Simulation summary

r2SCAN gives Nb4Rh5Bi5 (I-4) a theoretical min. direct gap (incl. SOC) of 1.19 eV.
r2SCAN+rVV10 predicts that IrSbSe<sub>4</sub> (#12) has a theoretical min. direct gap (incl. SOC) of 0.87 eV.
r2SCAN predicts that NaCuTe (#129) has a theoretical min. direct gap (incl. SOC) of 1.07 eV.
r2SCAN+rVV10 gives lead(II) oxide (PbO) (#64) a theoretical min. direct gap (incl. SOC) of 2.17 eV. Experimentally, PbO (P4/nmm) has a smallest direct gap of 2.84 eV (300 K, optical absorption).